When CsWO3 (space group Pm-3m) is calculated with r2SCAN meta-GGA, the minimum plasma energy over polarizations is 4.98 eV, the ratio of the second-largest to the largest principal plasma energy is 1, the total solar absorptance of a smooth, flat surface is 38 %, the light transmittance τ_v of a layer of thickness 10 nm under daylight illumination is 97 %, the −Re(ε)/Im(ε) at a wavelength of 633 nm is 2.87 and the reflectance at 633 nm is 71 %.

We ran r2SCAN meta-GGA on SnSrO3 (space group C2/c, #15) and found that its E_g (r2SCAN, no SOC) is 3.02 eV. Measurements on SnSrO3 (Pnma) find a band gap of 3.9 eV (powder, 295 K, UV-Vis-NIR reflectance).

When a (001) slab of TaBaN2 (space group P4/nmm, #129) is calculated with PET-MAD, on structures that it relaxed and DFT didn't (remark: on (001), N next to Ba, H to Ba and N), the dissociation barrier of adsorbed NH3 (MLIP, on MLIP-relaxed structures) is 0.63 eV and the MLIP transition-state energy for NH3 dissociation on MLIP-relaxed structures is -0.07 eV.

We ran r²SCAN shifted to the HSE06 gap+SOC on Y2O2IBr (space group P4mm, #99) and found that its ordinary refractive index at 589 nm is 2.15 and its refractive index at 589 nm for light polarized along c is 2.03.

We ran DFT-LDA on AgCuAl2O4 (space group P-6m2, #187) and found that its atomic volume is 10 A^3/atom.

We ran r²SCAN+U on MoNpNiO6 (space group P-31c, #163) and found that its energy above the ground-state hull is 125 meV per atom, its density ρ is 7.74 g/cm³ and its formation energy E_f calculated with spin–orbit coupling (SOC) is -2.329 eV/atom.

When Pt3Mg5 (space group I4/mcm, #140) is calculated with r2SCAN meta-GGA, the imaginary part of the interband dielectric function at 0.5 eV is 104, the imaginary part of the interband dielectric function at 0.75 eV is 58, the imaginary part of the interband dielectric function at 1 eV is 33, the imaginary part of the interband dielectric function at 1.25 eV is 23, the imaginary part of the interband dielectric function at 1.5 eV is 16 and the imaginary part of the interband dielectric function at 2 eV is 9.5.

We ran r2SCAN meta-GGA on InZnSr (space group Pnma, #62) and found that its unscreened Drude plasma energy is 3.53 eV, its smallest eigenvalue of the unscreened plasma frequency tensor is 2.89 eV, its lowest volume plasmon energy E_p is 10.92 eV, its −Re(ε)/Im(ε) at a wavelength of 633 nm is 0.15, its solar absorptance at zero transmittance is 42 % and its VLT (10 nm film) is 23 %.

We ran SCAN on CdCs2Ge3S8 (space group P2_12_12_1, #19) and found that its cell parameter a is 7.470 Å, its length of lattice vector b is 12.833 Å and its length of lattice vector c is 17.183 Å. In the lab, it shows a = 7.419, b = 12.51, c = 17.084 Å (293 K, diffraction, on the paper's own axes).

We ran r²SCAN with HSE06 band edges on an oxygen monovacancy in Li2Rb2SiO4 (space group P-1, #2) (Wyckoff site 2i, x = 0.23, y = 0.21, z = 0.9) (remark: further charges may be stable) and found that its (2+/+) charge transition level above the VBM is 2.31 eV, its (2+/+) charge transition level below the CBM is 3.42 eV, its (+/0) charge transition level above the VBM is 2.98 eV and its (+/0) charge transition level below the CBM is 2.75 eV.

When ScAgSrSe2S (space group Cmcm, #63) is calculated with r2SCAN meta-GGA, the vibrational free energy at 50 K is 25 meV per atom, the vibrational free energy at 100 K is 20 meV per atom, the vibrational free energy at 200 K is -4 meV per atom, the vibrational free energy at 298 K is -39 meV per atom, the vibrational free energy at 600 K is -189 meV per atom and the vibrational free energy at 1000 K is -448 meV per atom.

When InBaRbAs2 (space group C2/m, #12) is calculated with r²SCAN+rVV10, the energy above the ground-state hull is 66 meV per atom, the energy of cohesion is 3.19 eV/atom and the density ρ is 4.64 g/cm³.

We ran r²SCAN+rVV10 with HSE06 band edges on a substitutional vanadium impurity at the zirconium site in beta-ZrNBr and found that its luminescence band width at 300 K for capture of a hole by the defect with charge 0 is 0.49 eV.

We ran r2SCAN meta-GGA on Y3Mg3RhCuAu (space group P-6) and found that its density of states at the Fermi level with spin-orbit coupling is 0.83 per eV per atom.

We ran r2SCAN meta-GGA on spinel ZnY2S4 (at a temperature of 600 K) and found that its phonon thermal conductivity is 3.1 W m-1 K-1, its lattice thermal conductivity κ_pure of isotopically pure material is 3.1 W m-1 K-1, its lattice thermal conductivity of a polycrystal with 100 nm grains is 1.8 W m-1 K-1, its lattice thermal diffusivity is 1.8 mm²/s, its C_V/V is 1.72 MJ/(m³ K) and its anharmonic phonon line width in % of frequency (heat-capacity-weighted average) is 4.7.

When RbCd4P2As (space group R-3m) is calculated with PBEsol+D3(BJ), the min. optical phonon freq. at Γ (imag. as negative) is 42.37 cm^-1.